| Element | First electron affinity (eV) |
|---|---|
| oxygen (O) | 1.46 |
| argon (Ar) | unbound |
| nickel (Ni) | 1.16 |
| hydrogen (H) | 0.75 |
| titanium (Ti) | 0.076 |
| tin (Sn) | 1.11 |